VCdBr4 (C2/m) / r2SCAN+D3(BJ) / lowest zone-centre optic mode frequency (negative when imaginary): 62.86 cm^-1
cubic Ho2MgO4 (Fd-3m, No. 227) / HSE (remark: 4f moments left out) / magnetic moment: 0.0 Bohr magnetons per atom
triclinic Sr3Au2Sn3Pb (P1, No. 1), Cm order with 33% unlike pairs / HSEsol / density of states N(E) averaged over approximately E_F ± 0.4 eV: 0.337 states/eV per atom
orthorhombic lead(II) titanate (Amm2, No. 38) / PBEsol+U / directionally averaged hole effective mass (harmonic mean): 0.476 m0
monoclinic Fe4NiPd3 (C2/m, No. 12) / r²SCAN / electronic density of states at the Fermi level N(E_F): 0.67 per eV per atom
monoclinic C8H8N2O2 (C2/c, No. 15), at 4.5 GPa / HISS / computed E_g^dir: 3.681 eV
tetragonal CsPb2Br5 / r2SCANh / unit cell dimension a: 8.517 Å / unit-cell edge length c: 15.557 Å; vs measured: a = 8.48, c = 15.25 Å (body-centered tetragonal, 300 K)
La4SnSbSe2 (P2/m) / r2SCAN+rVV10 / intensity reflection coefficient at 450 nm: 33 % / intensity reflection coefficient at 550 nm: 33 % / intensity reflection coefficient at 633 nm: 32 % / intensity reflection coefficient at 650 nm: 32 %
trigonal Ca2Ga2Se2S3 (P-3m1, No. 164) / HSE / computed VBM–CBM gap: 1.9 eV
cubic Nd4Os6O19 (I23, No. 197) / r²SCAN / shortest Os–O distance: 1.95 Å / shortest Nd–O distance: 2.45 Å
monoclinic Mg2Si2AsP3 (C2, No. 5), Al_Mg center / r2SCAN with HSE06 band edges / E(0/+) - E_VBM: 1.89 eV / E_CBM - E(0/+): 0.05 eV
γ-Ba4Ta2O9 (P63/m, No. 176) / r²SCAN / convex hull distance ΔE_hull: 0.0 meV/atom / cohesion energy: 6.54 eV/atom / theoretical density: 6.59 g/cm3 / energy of formation including the spin-orbit interaction: -3.231 eV/atom